DFT results

1. ThCr2Si2-type SrCo<sub>2</sub>Si<sub>2</sub>, (103) slab, no spin: r2SCAN+rVV10 E<sub>surf</sub> 1.6 J m-2
2. La<sub>2</sub>RhAs<sub>2</sub> (P6<sub>3</sub>/mmc, No. 194): DFT (r2SCAN) volume per atom 25 Å³/atom
3. K<sub>2</sub>TcI<sub>6</sub> (P2<sub>1</sub>/c, No. 14): r2SCAN+rVV10 maximum magnetic moment on an individual atom 2.37 μ_B, spontaneous magnetization 0.00 T, energy change from FM to the most stable non-FM ordering -10 meV per magnetic atom
4. HfMnPt<sub>2</sub> (I4/mmm, No. 139): DFT (r2SCAN) maximum magnetic moment on an individual atom 4.08 μ_B, spontaneous magnetization 0.00 T, magnitude of the spin polarization at the Fermi level 0.0 %, energy change from FM to the most stable non-FM ordering -15 meV per magnetic atom
5. Mn<sub>3</sub>GaB (Pm-3m, No. 221), double counting: fixed, kelvin: 600: PBEsol+DMFT at 600 K with a fixed double counting minimum of the magnetic-ion character at the VBM and at the CBM (DMFT, 0 if gapless or if the gap is set by a wide band) 0.0 %
6. Li<sub>7</sub>NbO<sub>4</sub>F<sub>4</sub> (Fmm2, No. 42): DFT (r2SCAN) formation energy per atom -2.9 eV atom⁻¹
7. CaPdSn (Pnma, No. 62): DFT (r2SCAN) flat-surface solar absorptance 42 %, plasmonic FOM (−Re ε/Im ε) at 633 nm 0.18, spectral reflectance at 633 nm 53 %, daylight transmittance at a film thickness of 10 nm 37 %
8. Li<sub>2</sub>EuGeS<sub>4</sub> (I-42m, No. 121): DFT (r2SCAN) ρ 3.70 g/cc, energy above the lowest-energy combination of other phases -22 meV/atom, cohesive energy of the solid 4.04 eV atom⁻¹ [measured: density 3.694 g/cm³ (tetragonal, 173 K, calculated from X-ray cell)]
9. Rb<sub>2</sub>PtF<sub>6</sub> (P-3m1, No. 164): r2SCAN+rVV10 ρ 5.66 g/cc, cohesive energy of the solid 3.88 eV atom⁻¹
10. ZrNbN (P3m1, No. 156): DFT (LDA) volume per atom 14 Å³/atom
11. CuZnGeO<sub>4</sub> (Pccm, No. 49): DFT (r2SCAN) ρ 4.97 g/cc, energy above the lowest-energy combination of other phases 109 meV/atom, cohesive energy of the solid 4.32 eV atom⁻¹
12. B2 YZn (Pm-3m, No. 221): DFT (PBEsol) (remark: doubtful: the average over energy may be far from the value at the Fermi level itself, and can even change the other way) DOS near E<sub>F</sub> (about ±0.4 eV) 0.914 states/eV per atom
13. WGeSi (P4/nmm, No. 129): DFT (r2SCAN) ρ<sub>0λ</sub> within the basal plane 56.19 10⁻¹⁶ Ω m², ρ<sub>0λ</sub> along c 41.40 10⁻¹⁶ Ω m², VRH Poisson's ratio 0.165, longitudinal sound velocity v<sub>l</sub> (polycrystalline) 6.358 km s⁻¹, shear sound speed (polycrystalline) 4.027 km s⁻¹, Debye temperature from elastic constants 544.0 K
14. zinc-blende GaAs (F-43m, No. 216): DFT (PBE) calculated minimum direct band gap 0.493 eV [measured: band gap 1.42 eV (300 K, bulk)]
15. TlAgTe (P4/nmm, No. 129): DFT (r2SCAN) net magnetization 0.0 μ_B/atom
16. Sc<sub>2</sub>SbCl<sub>2</sub> (P-3m1, No. 164): r2SCAN+rVV10 net magnetization 0.0 μ_B/atom
17. HTiS<sub>2</sub> (Cmcm, No. 63): DFT (PBEsol) volume per atom 15 Å³/atom
18. Nb<sub>2</sub>RuB<sub>2</sub> (P4/mbm, No. 127): DFT (r2SCAN) formation energy per atom -0.7 eV atom⁻¹
19. kotulskite (PdTe), -1.5% biaxial strain in the (0001) plane: DFT (LDA) volume per atom 20 Å³/atom [measured: unstrained PdTe (P63/mmc): volume 21.17 Å³/atom (diffraction)]
20. antifluorite Na2S (Fm-3m): DFT (PBEsol) VRH shear modulus G 18.32 GPa, aggregate Young's modulus Y (VRH) 45.51 GPa, C<sub>11</sub> 55.26 GPa, C<sub>12</sub> 16.55 GPa, C<sub>44</sub> 17.66 GPa [measured: C11 81.4 GPa (antifluorite), C12 33.4 GPa (antifluorite), C44 21.3 GPa (antifluorite)]
21. Tl<sub>2</sub>BaO<sub>2</sub> (R-3m, No. 166): r2SCANh calculated E<sub>gap</sub> 2.5 eV
22. LaPdSi<sub>3</sub> (I4mm, No. 107), element: Pd: DFT (r2SCAN) average Pd 3d5/2 screening shift 0.72 eV
23. 3C-SiC, +2% uniaxial strain along [110]: DFT (PBEsol) (remark: without LO-TO splitting) highest optical phonon frequency at Γ 788 cm-1 [measured: unstrained SiC (3C (zinc blende), F-43m): highest zone-centre phonon 797.5 cm⁻¹ (292 K, FTIR reflectance)]
24. ZrW<sub>3</sub>Tc<sub>4</sub> (Im-3m, No. 229): DFT (PBEsol) formation energy per atom -0.1 eV atom⁻¹